First-principles data

Crystal, Symmetry, Case, lab value, Functional, Remark, Result
Co1 Ni3 Si2, #164, "double counting: fixed, kelvin: 600", -, PBEsol+DMFT at 600 K with a fixed double counting, -, share of the density of states projected onto magnetic ions at the poorer gap edge in dynamical mean-field theory (0 if there is no gap or a wide band sets it) 0.0 %
willemite-II Si3N4, I-43d, "neutral N vacancy, 28-atom cell", -, DFT-PBEsol, -, net μ_spin per cell 0.999 μ_B; maximum spin magnetic moment on a single atom 0.201 μ_B
K3BP2, Immm, -, "K3BP2 (monoclinic): density 1.802 g/cm³ (single crystal, X-ray density)", DFT-PBE, -, density 1.73 g/cm3; decomposition energy (negative if stable) 11 meV/atom; cohesive energy 3.04 eV per atom
cubic Na2MoO4, -, -, "volume 13.50 Å³/atom (298 K, diffraction)", DFT-PBEsol, -, mean atomic volume 13.4 Å3/atom
Ga1 N2 Sc1, #156, -, -, GW (G₀W₀@PBEsol), -, calculated smallest direct gap 3.212 eV
fluorite-type LaH2, Fm-3m, -1% biaxial strain in the (001) plane, -, DFT-r2SCAN, -, resistivity–mean free path product in the basal plane 16.98 10⁻¹⁶ Ω m²; c-axis resistivity scaling figure of merit (ρ0λ) 17.67 10⁻¹⁶ Ω m²; strain energy Es 0.896 meV/atom; average in-plane stress (σxx + σyy)/2 (tensile > 0) -0.948 GPa
Hg4 S1 Se3, #6, -, -, DFT-HSE06, -, calculated smallest valence-to-conduction band separation at the same k-point 2.09 eV
Ge2 La1 Li1, #62, -, -, "r²SCAN+rVV10, from the Fermi surface", -, average Drude plasma frequency 2.05 eV
B1 Cr1 O4 Pb1, #62, -, -, r²SCAN+U, -, highest magnetic moment on any atom 2.39 μ_B; Js 0.00 T; energy by which FM order is favored over the best competing order -2 meV per magnetic atom
As2 Ca1 Mg1 Zn1, #156, start: r²SCAN, -, GW (G₀W₀@r²SCAN), -, calculated Eg 1.76 eV
Ge1 Pt1 Th1, #186, compare: mixture, -, PBEsol against the same mixture, -, ΔE vs. competing-phase mixture (PBEsol) -75 meV/atom
cubic diamond (C), -, P = 15 GPa, "C (diamond, Fd-3m) at ambient pressure: highest zone-centre phonon 1332 cm⁻¹ (single crystal, T2g, Raman)", DFT-PBEsol, without LO-TO splitting, highest optical phonon frequency at Γ 1351 cm^-1
Y2Pt3Ge, P63/mmc, -, -, DFT-r2SCAN, -, density 12.53 g/cm3; decomposition energy (negative if stable) 82 meV/atom; cohesive energy 6.00 eV per atom; density of states at the Fermi energy 0.33 per eV per atom
FeB2O4, I-4, -, -, r²SCAN+U, -, calculated Eg 3.08 eV
orthorhombic SmMnO3, -, -, "Curie-Weiss temperature -15 K (approximate, linear region near 70 K only)", r²SCAN+U fit to orders, -, spin-wave bandwidth (total-energy mapping method) 56 meV; Curie–Weiss temperature ΘCW from exchange parameters fitted to magnetic orderings 209 K; spin wave stiffness coefficient from exchange constants fitted to spin configurations 49 meV Å²
wurtzite BAs, #186, -, "BAs (zincblende, F-43m): Debye temperature 800 K", DFT-PBEsol, -, polycrystalline shear wave velocity 4.985 km/s; Debye characteristic temperature from elastic data 682.2 K
Co1 Nb1 Se2, #14, -, -, r²SCAN+rVV10, -, density 6.58 g/cm3; decomposition energy (negative if stable) 162 meV/atom; cohesive energy 4.92 eV per atom; density of states at the Fermi energy 0.16 per eV per atom
Bi1 Rb1 S2, #166, -, -, HSE06@PBE, -, calculated smallest direct gap 2.431 eV
Al1 F3 He1, #221, -, -, r²SCAN+rVV10, -, total magnetic moment per atom 0.00 μB/atom
C3 Sb2 Ta4, #164, -, -, r²SCAN+rVV10, -, density 11.82 g/cm3; decomposition energy (negative if stable) 71 meV/atom; cohesive energy 7.40 eV per atom; density of states at the Fermi energy 0.40 per eV per atom
Al1 C1 O1 Sc1, #166, -, -, r²SCAN+rVV10, -, density 3.59 g/cm3; decomposition energy (negative if stable) 15 meV/atom; cohesive energy 6.58 eV per atom
Ge1 Hg1 Te4 Tl2, #121, -, -, DFT-HSE06, -, HSE06 bulk modulus 21 GPa; G_HSE06 9 GPa; HSE06 Young's modulus 24 GPa
Br2 Nb1 Se2, #12, -, -, DFT-HSE06, -, calculated Eg 1.90 eV
Ge1 S4 Sr2, #11, -, -, r²SCAN+rVV10, -, largest principal effective mass of holes 7.40 m_e; VB1–VB2 splitting at the VBM 0.36 eV; minimum energy separation to the next conduction band for states near the CBM 0.16 eV; smallest direct gap between the top two valence bands near the band edge 0.19 eV
Mn2 Nd1 Si2, #139, -, -, DFT-PBE, 4f levels left out, calculated Eg 0.00 eV
Hf2Ru3RhSi2, Pn-3m, -, -, DFT-PBE, -, bulk modulus 221 GPa
Cu1 Mn5 Na4 O10, #12, -, -, DFT-r2SCAN, -, calculated smallest valence-to-conduction band separation at the same k-point 1.17 eV
Bi1 F6 Sc1, #148, -, -, DFT-r2SCAN, -, enthalpy of formation -3.37 eV per atom
α-Ti, -, -, volume 17.66 Å³/atom (diffraction), DFT-r2SCAN, -, mean atomic volume 17.3 Å3/atom
Hf2 Sc3 Se6, #12, -, -, r²SCAN+rVV10, -, density 6.85 g/cm3; decomposition energy (negative if stable) 94 meV/atom; cohesive energy 5.50 eV per atom; density of states at the Fermi energy 0.37 per eV per atom
Ni2 Sr1, #227, -, -, DFT-PBE, -, mean atomic volume 17.1 Å3/atom
Tl2AgCuTe4, I-4, -, -, DFT-r2SCAN, -, density 6.79 g/cm3; decomposition energy (negative if stable) 27 meV/atom; cohesive energy 2.67 eV per atom; density of states at the Fermi energy 0.031 per eV per atom